## Ag2Mn2NiS6 [C2/m]
DFT-r2SCAN results
electrons per atom (filled shells, Ag 4d): 9.8
band centre from the valence band top (filled shells, Ag 4d): -3.78 eV
electrons per atom (filled shells, Ni 3d): 8.5
band centre from the valence band top (filled shells, Ni 3d): -2.36 eV
electrons per atom (filled shells, Mn 3d): 5.2
band centre from the valence band top (filled shells, Mn 3d): -3.56 eV

## IrO2 (100) on top of Tm (0001)
r2SCAN+rVV10 results
work of separation: 8.20 J/m²
shortest distance across: 2.07 Å
contact potential: 2.64 eV

## non-crystalline Si0.57Y0.27Al0.16O1.78
r2SCAN+rVV10 results
remark: a learned potential made the glass; this method failed its lab check; its conductivities tend to be low
Allen-Feldman thermal conductivity (100 K): 0.417 W/(m K)
Allen-Feldman thermal conductivity (150 K): 0.571 W/(m K)
Allen-Feldman thermal conductivity (200 K): 0.678 W/(m K)
Allen-Feldman thermal conductivity (250 K): 0.754 W/(m K)
Allen-Feldman thermal conductivity (400 K): 0.887 W/(m K)
Allen-Feldman thermal conductivity (500 K): 0.934 W/(m K)

## K2Na2Nb2O13Sm4 [C2/c]
DFT-r2SCAN results
hole mass (along b): 1.3 m_e
hole mass (along c): 14 m_e

## ScAgF4 [P4/mmm]
r2SCAN+D3(BJ)-ATM results
lowest optical phonon at the zone centre (negative if imaginary): 90.05 cm⁻¹
mean electronic relative permittivity: 2.879
long-wavelength refractive index (mean over directions): 1.697
birefringence (extraordinary less ordinary index): 0.013

## Co (10-10)/single-layer WSe2
r2SCAN+rVV10 results
unrelaxed work of separation: 0.934 J/m²
spacing: 2.318 Å
work function of the contact: 4.857 eV
change of vacuum level on adding the sheet: -0.671 eV

## CPSb2Ta4 [P-3m1]
OFR2 results
density of states within about 0.2 eV of the Fermi level: 0.479 states/eV per atom

## amorphous Si67N33 at 2.327 g/cm³
r2SCAN+rVV10 results
remark: a learned potential made the glass
Cahill-Pohl minimum thermal conductivity at 300 K: 1.2 W/(m K)
Cahill-Pohl minimum thermal conductivity at high temperature: 1.6 W/(m K)
longitudinal speed of sound: 8.24 km/s
transverse speed of sound: 5.03 km/s

## Cl6Cs2KRu [Fm-3m]
r2SCAN+rVV10 results
effective density of valence states at 300 K: 3.4e+20 per cm³
distance to the next valence band of its spin: 0.03 eV
distance to the valence top of the other spin: 0.36 eV

## thortveitite-type As2Mg2O7 [C2/m]
DFT-r2SCAN results
remark: has imaginary modes; without LO-TO splitting
highest zone-center phonon frequency: 1006 cm⁻¹
measured: highest zone-centre phonon 1006 cm⁻¹ (powder, highest infrared absorption maximum)

## CLa6Pd2 [P2_1/c]
DFT-r2SCAN results
elastic constant (C46): 0.9 GPa

## BiBrO3Ti [C2/m]
r2SCAN+rVV10 results
shear modulus: 28 GPa
Young's modulus: 72 GPa